Q: What does HSE06+SOC give for As2 Ca1 Ga2 [R-3m]?
A: The thermopower of the undoped material at room temperature assuming DOS-proportional scattering is 555 μV/K, the thermopower of the undoped material at 600 K assuming DOS-proportional scattering is 286 μV/K and the thermopower of the undoped material at 900 K assuming DOS-proportional scattering is 203 μV/K.

Q: What does r²SCAN+rVV10 give for amorphous germanium-arsenic-selenium (26 at.% Ge, 38 at.% As and 36 at.% Se) (remark: a learned potential made the glass)?
A: The harmonic phonon specific heat at 100 K is 0.219 J/g·K, the harmonic phonon specific heat at 150 K is 0.268 J/g·K, the harmonic phonon specific heat at 200 K is 0.291 J/g·K, the harmonic phonon specific heat at 250 K is 0.304 J/g·K, the harmonic phonon specific heat at room temperature is 0.311 J/g·K and the harmonic phonon specific heat at 400 K is 0.319 J/g·K.

Task: estimate the SevenNet-0 (machine-learned potential) result for substitutional Y on the La site in Al3 Cu1 La3 Pd2 [P31m] (1 in 9).
Answer: energy of substitution -0.1 eV

Q: What does DFT (r2SCAN) give for Mo3 V2 W4 [P-3m1]?
A: The interband imaginary permittivity ε″ at 0.5 eV is 48, the interband imaginary permittivity ε″ at 0.75 eV is 36, the interband imaginary permittivity ε″ at 1 eV is 41, the interband imaginary permittivity ε″ at 1.25 eV is 38, the interband imaginary permittivity ε″ at 1.5 eV is 34 and the interband imaginary permittivity ε″ at 2 eV is 26.

Task: estimate the hybrid DFT (HSE06) result for Cd2 Mg1 O7 Zn4 [Cm] (+1% biaxial strain in the (001) plane).
Answer: maximum first-shell O–neighbour separation r_max 2.334 Å and strain perpendicular to the (001) plane -1.061 %

Q: What does r²SCAN with HSE06 band edges give for La on Ca's site in Ca2MgWO6 [P21/c] (in the growth that favours it most) (remark: further charges may be stable)?
A: The formation energy E_f of the defect with charge +1 for a Fermi level at the top of the valence band is -3.88 eV and the formation energy E_f of the defect with charge 0 for a Fermi level at the top of the valence band is 0.07 eV.

Q: What does r²SCAN with HSE06 band edges give for a Sc vacancy in scandium tellurate [P42/mnm] (remark: further charges may be stable)?
A: The zero-phonon line for electron capture in charge state -2 is 2.91 eV, the lattice relaxation energy for electron capture by the -2 charge state is 1.24 eV, the ⟨ħω⟩ (e⁻ capture, initial q = -2) is 60 meV, the lower limit on the Huang–Rhys factor for electron capture by a center of charge -2 is 20.6, the classical electron capture barrier ΔEb (initial charge -2) is 0.57 eV and the Eem (radiative e⁻ capture, initial charge -2) is 1.68 eV.

Q: What does DFT (r2SCAN) give for Al3 Cu1 Zr2 [R-3m] (remark: metallic, and in good metals electrons carry most of the heat)?
A: The K/μ is 1.45, the longitudinal wave velocity is 6.68 km s⁻¹, the shear wave velocity is 4.00 km s⁻¹, the average sound speed v_avg is 4.43 km s⁻¹, the ΘD is 514 K and the glass limit of κ_lat is 1.2 W m-1 K-1.

Task: estimate the DFT (r2SCAN) result for Bi3 La2 Mg1 Rh4 [P-4m2].
Answer: spectral reflectance R(λ) at 450 nm 48 %, spectral reflectance R(λ) at 550 nm 49 %, spectral reflectance R(λ) at 633 nm 49 % and spectral reflectance R(λ) at 650 nm 48 %

Q: What does r²SCAN+rVV10 give for C6H20N3O8P [P21]?
A: The energy above the hull (EAH) is 103 meV atom⁻¹, the E_coh per atom is 4.26 eV atom⁻¹ and the theoretical density is 1.57 g/cm3.

Q: What does PBE0 give for Ba on Hf's site next to Ti on Hf's site in monoclinic HfO2 [P21/c] (remark: the host may rearrange around Ba_Hf–Ti_Hf(0))?
A: The transition level (0/2−) above Ev is 2.09 eV.

In experiments on CuAlSe2 (I-42d), the static permittivity is 8.28 (in the basal plane, polarised infrared reflectivity).
Task: estimate the r²SCAN and r²SCAN+rVV10 result for CuAu-ordered copper aluminum selenide.
Answer: εs 9